Within PBEsol+DMFT, CoW (R-3m, No. 166) is found to have a coefficient of the T-linear term in the electronic heat capacity of 8.326 mJ/(mol K²).
Fe₂Ga₄Sc (I4/mmm, No. 139) (at 4 GPa) was studied in PBEsol+DMFT, where its coefficient of the T-linear term in the electronic heat capacity equals 95.13 mJ/(mol K²).
Within PBEsol+DMFT, BiInPd₄Sb₂ (Cm, No. 8) (Cm order) is found to have a coefficient of the T-linear term in the electronic heat capacity of 6.488 mJ/(mol K²).
Within PBEsol+DMFT, Co₅CuMoTa (P4/mmm, No. 123) is found to have a coefficient of the T-linear term in the electronic heat capacity of 19.256 mJ/(mol K²).
Within PBEsol+DMFT, B₂CrW (I4₁md, No. 109) is found to have a coefficient of the T-linear term in the electronic heat capacity of 5.496 mJ/(mol K²).
Within PBEsol+DMFT, Sr2WTiO6 (C2/m) (-2.4% uniaxial strain along [100]) is found to have a coefficient of the T-linear term in the electronic heat capacity of 8.30 mJ/(mol K²).
Within PBEsol+DMFT, Cu₃Ti₂ (P4/nmm, No. 129) (+3.38% shear strain between [100] and [001]) is found to have a coefficient of the T-linear term in the electronic heat capacity of 12.110 mJ/(mol K²).
The (10-10) face of InPdTi (P-62m, No. 189) (4.4 Å film) was studied in PBEsol+DMFT, where its coefficient of the T-linear term in the electronic heat capacity equals 15.525 mJ/(mol K²).
The (100) face of FeGe₂Nb (P4/nmm, No. 129) (5.4 Å film) was studied in PBEsol+DMFT, where its coefficient of the T-linear term in the electronic heat capacity equals 51.80 mJ/(mol K²).
The (010) face of CFe₂Si₂Tb₂ (C2/m, No. 12) (5.8 Å film) was studied in PBEsol+DMFT, where its coefficient of the T-linear term in the electronic heat capacity equals 26.306 mJ/(mol K²).
Hf4Zr2CoBi2 (Amm2) was studied in PBEsol+DMFT, where its coefficient of the T-linear term in the electronic heat capacity equals 15.525 mJ/(mol K²).
iron (Fe) (P6/mmm, No. 191) was studied in PBEsol+DMFT, where its coefficient of the T-linear term in the electronic heat capacity equals 7.375 mJ/(mol K²). When Fe (α, Im-3m) is measured, the Sommerfeld coefficient is 5.02 mJ/(mol K²) (low temperature).
modderite (cobalt arsenide) (CoAs) was studied in PBEsol+DMFT, where its coefficient of the T-linear term in the electronic heat capacity equals 3.806 mJ/(mol K²). In the lab, CoAs (Pnma) shows a Sommerfeld coefficient of 6.84 mJ/(mol K²) (from 4.5 to 7 K, from the heat capacity, on a single crystal).
Within PBEsol+DMFT, Co₂GeRuSi₂ (Amm2, No. 38) (-1% uniaxial strain along [001]) is found to have a coefficient of the T-linear term in the electronic heat capacity of 19.632 mJ/(mol K²).
B20 cobalt monogermanide (CoGe) (-0.75% biaxial strain in the (111) plane) was studied in PBEsol+DMFT, where its coefficient of the T-linear term in the electronic heat capacity equals 1.602 mJ/(mol K²).
The (100) surface of D022 VPd3 (I4/mmm) (3.8 Å film) was studied in PBEsol+DMFT (remark: not the ground state), where its coefficient of the T-linear term in the electronic heat capacity equals 39.364 mJ/(mol K²).
CoLaNiP₂ (I-4m2, No. 119) (+2% biaxial strain in the (001) plane, other dimensions held) was studied in PBEsol+DMFT, where its coefficient of the T-linear term in the electronic heat capacity equals 20.850 mJ/(mol K²).
The (001) face of Au₄Nb (I4/mmm, No. 139) (10.2 Å film) was studied in PBEsol+DMFT, where its coefficient of the T-linear term in the electronic heat capacity equals 5.135 mJ/(mol K²).
Within PBEsol+DMFT, the (100) face of vanadium(III) oxide (V₂O₃) (C2/m, No. 12) (9.9 Å film) is found to have a coefficient of the T-linear term in the electronic heat capacity of 8.775 mJ/(mol K²).
Within PBEsol+DMFT, Co2Cu2GaSb (P-6m2) is found to have a coefficient of the T-linear term in the electronic heat capacity of 15.474 mJ/(mol K²).
Within PBEsol+DMFT, a (100) film of Ni₂SnY₂ (about 7 Å thick (on the ordered crystal's own axes)) is found to have a coefficient of the T-linear term in the electronic heat capacity of 10.765 mJ/(mol K²).
PdTeI2 (P21/m) (+2.25% shear strain between [100] and [010]) was studied in PBEsol+DMFT, where its coefficient of the T-linear term in the electronic heat capacity equals 0.616 mJ/(mol K²).
NbScZr₆ (P-6m2, No. 187) was studied in PBEsol+DMFT, where its coefficient of the T-linear term in the electronic heat capacity equals 21.960 mJ/(mol K²).
HfN₄NbZr₂ (P3m1, No. 156) was studied in PBEsol+DMFT, where its coefficient of the T-linear term in the electronic heat capacity equals 7.616 mJ/(mol K²).